Computed values

- Ag<sub>2</sub>SrGeSe<sub>4</sub> (I222): r2SCAN+rVV10 calculated density 5.72 g cm⁻³, energy above the convex hull of competing phases -7 meV atom⁻¹, cohesive energy 3.68 eV per atom
- MgSn2 (Immm): DFT (PBE) bulk modulus 45 GPa
- Na<sub>3</sub>LaBa<sub>2</sub>O<sub>6</sub> (P4/mmm): DFT (PBE) (remark: doubtful) density of states within about 0.4 eV of the Fermi energy 0.735 states/eV per atom
- Sc2InCl2F5 (P4/mmm): r2SCAN+rVV10 bulk modulus 61 GPa
- CuAu-I ordered InGaAs<sub>2</sub>, biaxial ε<sub>∥</sub> = -1%, (001) plane: DFT (PBEsol) wavenumber of the lowest-lying optical phonon at the Brillouin zone centre (negative if imaginary) 56.85 cm^-1
- HgSrSbH (P4/nmm): DFT (r2SCAN) ΔE<sub>f</sub> -0.52 eV per atom
- HgPtCs<sub>2</sub> (Fm-3m): r2SCAN+rVV10 magnetic moment per atom 0.00 μ_B/atom
- Al<sub>3</sub>Mo<sub>2</sub>Ti<sub>3</sub> (Pn-3m): DFT (PBE) ΔE<sub>f</sub> -0.17 eV per atom
- PdSeS (P-1): hybrid DFT (HSE06) calculated lowest direct bandgap 1.36 eV; vs experiment: PdSeS (alloy, Pbca): band gap 0.65 eV
- CsCl-type RuZr: DFT (PBE) density of states within about 0.2 eV of the Fermi energy 0.317 states/eV per atom, average v<sub>F</sub> 6.596 10⁵ m/s, isotropic shear modulus μ (Hill approximation) 79.59 GPa, modulus of elasticity (Hill average) 208.9 GPa, elastic modulus C<sub>11</sub> 334.6 GPa, elastic modulus C<sub>12</sub> 111.6 GPa
- α-LiAlO2 (R-3m), -3% uniaxial strain along [0001]: rigid-ion Morse (force field) elastic strain energy 5.796 meV atom⁻¹, axial stress under uniaxial loading (tensile positive) -7.836 GPa
- CsBF<sub>4</sub> (F-43m): DFT-LDA cell volume per atom 16.6 Å3/atom; vs experiment: CsBF4 (Pnma): volume 18.14 Å³/atom (diffraction)